Calculations on VPt3 (P6_3/mmc) with HSE06 yield an E_form of -0.6 eV/atom. Measurements on VPt3 (I4/mmm) find a formation enthalpy of -110 kJ/mol (direct synthesis calorimetry at 1473 K).
With LDA, we obtain for Ti2TaAl3 (P2/m) a D(E) averaged from about 0.2 eV below to about 0.2 eV above E_F of 0.681 states/eV per atom.
Calculations on Eu3GaO6 (Cmc21) with r2SCAN yield an avg. Bader vol. (Eu) of 15.1 Å3, an avg. Bader vol. (Ga) of 9.4 Å3 and an avg. Bader vol. (O) of 14.3 Å3.
With r2SCAN with HSE06 band edges, we obtain for a F_O center in scheelite-type BaMoO4 (I4_1/a) an unpaired-spin count for q = +1 of 0.00, an unpaired-spin count for q = 0 of 1 and an unpaired-spin count for q = -1 of 0.00.
Calculations on (NH4)2H2P2O6 (Pccn) with r2SCAN+rVV10 yield a calculated smallest direct band-gap energy E_g,dir of 5.78 eV.
Calculations on a tetragonal InGaP2(112) [zincblende (110)]/hexagonal WSe2(0001) heterostructure with r2SCAN+rVV10 with HSE06 band edges yield an E_v(film) - E_v(substrate) of -0.384 eV and an E_c(film) - E_c(substrate) of -0.0194 eV.
With r2SCAN+U, we obtain for Ga2V4O9 (C2/c) a mass density of 5.38 g cm⁻³.
With r2SCAN+rVV10 shifted to the HSE06 gap, we obtain for Sr2PaScAs4 (P2/m) a refractive index (589 nm, 31° from c) of 3.41, a refractive index for 589 nm light polarised at an angle of 12° to the a-axis of 4.05 and a n_b(589 nm) of 4.18.
With r2SCAN, we obtain for a (100) slab of HfGeO4 (Cmmm) a surface energy per unit area of 1.2 J/m².
With r2SCAN+rVV10, we obtain for Al2Se2IBr (Cm) an energy spacing of the two uppermost valence bands of 0.62 eV.
With r2SCAN, we obtain for a (100) slab of BaIrAs2 (Cmcm) (thickness t = 11.5 Å) an electron work function of 3.3 eV.
With r2SCAN, we obtain for the (0001) surface of Mn2Co4GaSi (R-3m) (ending in half a plane of Ga over Co) a local magnetic moment of the topmost Co atoms of 1.55 μ_B and a local magnetic moment of the topmost Mn atoms of 3.17 μ_B.
With HSE06 with spin–orbit coupling, we obtain for holes in the valence band of Ca2ZnSbN (P4/mmm) an absolute Seebeck coefficient S(T = 900 K) at doping level N = 1e+18 cm⁻³ of 24 μV K⁻¹, an absolute Seebeck coefficient S(T = 900 K) at doping level N = 1e+19 cm⁻³ of 25 μV K⁻¹, an absolute Seebeck coefficient S(T = 900 K) at doping level N = 1e+20 cm⁻³ of 31 μV K⁻¹ and an absolute Seebeck coefficient S(T = 900 K) at doping level N = 1e+21 cm⁻³ of 42 μV K⁻¹.
Calculations on conduction electrons in Ba3LaScS6 (R-3c) with r2SCAN with spin–orbit coupling yield a peak relaxation-time-normalized power factor at 300 K of 20 ×10¹⁰ W/(m K² s), a peak relaxation-time-normalized power factor at 600 K of 25 ×10¹⁰ W/(m K² s) and a peak relaxation-time-normalized power factor at 900 K of 24 ×10¹⁰ W/(m K² s).
Calculations on holes in the valence band of AlSiO3 (P-31m) with r2SCAN with spin–orbit coupling yield an absolute Seebeck coefficient S(T = 900 K) at doping level N = 1e+18 cm⁻³ of 709 μV K⁻¹, an absolute Seebeck coefficient S(T = 900 K) at doping level N = 1e+19 cm⁻³ of 511 μV K⁻¹, an absolute Seebeck coefficient S(T = 900 K) at doping level N = 1e+20 cm⁻³ of 318 μV K⁻¹ and an absolute Seebeck coefficient S(T = 900 K) at doping level N = 1e+21 cm⁻³ of 159 μV K⁻¹.
With r2SCAN, we obtain for Sc4SiSeS2 (P2/m) a bare conduction-electron plasma energy E_p of 4.19 eV, a smallest eigenvalue of the unscreened plasma frequency tensor of 3.63 eV, a lowest volume plasmon energy E_p of 18.53 eV, a solar energy absorption of an opaque layer of 54 %, a visible light transmittance of a 10 nm film of 42 % and a width of the hyperbolic region of 0.00 eV.
Calculations on Fe2P-type Pd2Si(0001) on orthorhombic Sr2Sn(100) with r2SCAN+rVV10 (remark: this method failed a lab check: work of separation) yield a work of separation of 2.14 J/m².
With r2SCAN+rVV10, we obtain for monoclinic HfTe3(10-1) on tetragonal ZnF2(100) a shortest interfacial contact distance of 2.11 Å and an interface dipole barrier of -0.47 eV.
With PBEsol+DMFT, we obtain for Sc2TiIn (P4/mmm) (lattice parameters set to Sc2ZrIn values) a maximum long-time d-shell magnetic moment in the paramagnetic phase of 0.391 μ_B, a maximum short-time (τ = 0) d-shell moment of 1.739 μ_B and a quasiparticle mass enhancement 1/Z of 1.158.
Calculations on BaCo2(PO4)2 (R-3) with HSE06 yield a largest unsigned sphere-projected magnetic moment among cobalt sites of 2.64 μ_B.
With HSE06, we obtain for a Gd_Th center in Th2O(PO4)2 (Cmce) (remark: 4f levels left out) a (0/-1) charge transition level above the VBM of 1.52 eV and a (0/-1) charge transition level below the CBM of 5.43 eV.
With r2SCAN+U, we obtain for Sr2NiWO6 (C2/m) (remark: has imaginary modes) a largest imaginary phonon frequency of -34 cm⁻¹ and an upper limit of the phonon spectrum of 853 cm⁻¹.
With r2SCAN+rVV10, we obtain for trigonal CaMg2Bi2(0001) on InSe(0001) [P6_3/mmc] a work of separation of 0.34 J/m² and a shortest interfacial contact distance of 2.98 Å.
Calculations on rhombohedral NiTiO3(0001) on rhombohedral InF3(0001) with r2SCAN+rVV10 yield a work of separation of 1.35 J/m², a shortest interfacial contact distance of 1.99 Å and an interface dipole barrier of -1.17 eV.